[HSE06] chalcopyrite BeSnP2: theoretical electronic band gap = 1.6 eV
[HSE06] Cr1 N4 Sr1 Th1 (P21/m): theoretical electronic band gap = 2.7 eV
[HSE06] Pd6 Sb2 Sn1(10-10) (P-62m), 6.4 Å film: theoretical electronic band gap = 0.0 eV
[r2SCAN] Au5 Ca1 (F-43m): theoretical electronic band gap = 0.0 eV [lab value: band gap = 0 eV (AuBe5 type, a metal, no gap)]
[HSE06] Bi1 O6 Sb1 Sn1 (P312): theoretical electronic band gap = 3.5 eV [lab value: Bi1 O6 Sb1 Sn1 (cubic pyrochlore, Fd-3m): band gap = 2.83 eV (powder, UV-vis diffuse reflectance)]
[HSE06+D3(BJ)] C12H12N2Te2 (P-1), +1.5% uniaxial strain along [001]: theoretical electronic band gap = 2.1 eV
[HSE06@PBE] InAl5Sb2As4 (Pm): theoretical electronic band gap = 1.3 eV
[HSE06] RbIrTeO6 (P312): theoretical electronic band gap = 1.7 eV
[r2SCAN+U+rVV10] orthorhombic copper germanate: theoretical electronic band gap = 2.4 eV [lab value: optical gap = 3.5 eV (roughly, at an unstated temperature, from the absorption edge)]
[HSE06] Al2 Se2 Te1 (Cc): theoretical electronic band gap = 1.9 eV
[GW (G₀W₀@r2SCAN)] TeO2 (Ima2): theoretical electronic band gap = 4.5 eV [lab value: TeO2 (P41212): optical gap = 3.69 eV (from a Tauc plot for an indirect gap, at room temperature, by diffuse reflectance, on a powder)]
[HSE06] Be5 Po1 Te4 (I-4m2): theoretical electronic band gap = 2.5 eV